Computed values

Rb2CuCl4·2H2O (P42/mnm) by r²SCAN and HSE06 (remark: has imaginary modes) -> high-frequency dielectric constant 2.64, refractive index n 1.63, linear birefringence 0.014, reflectance R (hν < E_g) 0.057, electronic polarizability 19.7 Å³ per formula unit, ω_LO,max 3437 cm^-1; vs experiment: refractive index 1.648 (at 589 nm, in the basal plane, grain immersion in white light)
trigonal BaSb2O6(11-20) covered by fcc Cu(111) by r²SCAN+rVV10 -> shortest film–substrate distance 1.87 angstrom, interface dipole potential step ΔV -0.21 eV